Calculated properties

M-yttrium tantalate was studied in r2SCAN, where its E_form equals -3.56 eV/atom. Experimentally, YTaO4 (C2/c) has a formation enthalpy of -2067 kJ/mol, or -3.571 eV/atom (powder, 298 K, oxide melt solution calorimetry). ordered SnS0.5Se0.5Te (P2) was studied in PBEsol, where its reciprocal of the direction-averaged inverse hole effective mass equals 0.255 m0 and its median energy of optical transitions equals 1.780 eV. Within r2SCAN+U shifted to the HSE06 gap, Cs2NaMnF6 (C2/m) is found to have a static index of refraction (electronic only) of 1.51, an electronic contribution to the dielectric constant of 2.29, an optical constant n at 589 nm of 1.52, an optical birefringence (λ → ∞) of 0.032, a 589 nm birefringence of 0.035 and an Abbe no. of 69. K3LuSb2O6 (P-3m1) was studied in r2SCAN, where its NN Sb–O separation equals 1.93 angstrom, its NN Lu–O separation equals 2.21 angstrom and its NN K–O separation equals 2.84 angstrom. Within r2SCAN, 4H-SiC(000-1) contacted by MgLa is found to have an interfacial energy of 1.08 J m⁻². Y2RhCu (Fm-3m) was studied in r2SCAN, where its average volume of yttrium atoms by Bader partitioning equals 15.5 Å3, its average volume of rhodium atoms by Bader partitioning equals 28.6 Å3 and its average volume of copper atoms by Bader partitioning equals 21.7 Å3. Nb5Ga2As (I4/mcm) was studied in r2SCAN, where its interband part of Im ε(ω) at a photon energy of 0.5 eV equals 83, its interband part of Im ε(ω) at a photon energy of 0.75 eV equals 53, its interband part of Im ε(ω) at a photon energy of 1 eV equals 38, its interband part of Im ε(ω) at a photon energy of 1.25 eV equals 32, its interband part of Im ε(ω) at a photon energy of 1.5 eV equals 27 and its interband part of Im ε(ω) at a photon energy of 2 eV equals 21. FeMn3Al4 (P4/mmm) was studied in r2SCAN, where its min. optical phonon freq. at Γ (imag. as negative) equals 114.3 cm⁻¹.